Computed values

With a Pourbaix diagram (r2SCAN, with tabulated energies of ions and oxides), we obtain for Pd<sub>3</sub>Au<sub>3</sub>Zn<sub>2</sub>Al<sub>4</sub> in P4/mmm (pH: 7) an aqueous decomposition free energy ΔG<sub>pbx</sub> at −0.8 V and pH 7 of 0.430 eV per atom and a fraction of non-O, non-H atoms dissolved or released as gas at pH 7 and −0.8 V of 0.00 %.